Simulation summary

LaNiO$_3$ (space group R$\bar{3}$c, #167), double counting: following, kelvin: 600; PBEsol+DMFT at 600 K, paramagnetic; DMFT gap in the paramagnetic phase 0.0 eV; mass enhancement m*/m from DFT+DMFT 2.8; DMFT-calculated electronic heat capacity coefficient per f.u. 11.4 mJ/(mol K²); largest long-time local moment (z component, paramagnetic DMFT) 0.6 μB; maximum DMFT instantaneous local moment √⟨m_z²⟩ 1.37 μB [measured: LaNiO3 (R-3c): band gap 0 eV (a metal, no gap), Sommerfeld coefficient 11.7 mJ/(mol K²) (on a single crystal)]
cubic SrRuO$_3$ (space group Pm$\bar{3}$m, #221), j: 0.3, double counting: following, kelvin: 600; PBEsol+DMFT at 600 K with J = 0.3 eV, paramagnetic; DMFT gap in the paramagnetic phase 0.0 eV; mass enhancement m*/m from DFT+DMFT 1.6; DMFT-calculated electronic heat capacity coefficient per f.u. 26.7 mJ/(mol K²); largest long-time local moment (z component, paramagnetic DMFT) 0.6 μB; maximum DMFT instantaneous local moment √⟨m_z²⟩ 1.58 μB [measured: SrRuO3 (Pnma): Sommerfeld coefficient 33 mJ/(mol K²); SrRuO3 (phase not stated): band gap 0 eV (metallic, no gap)]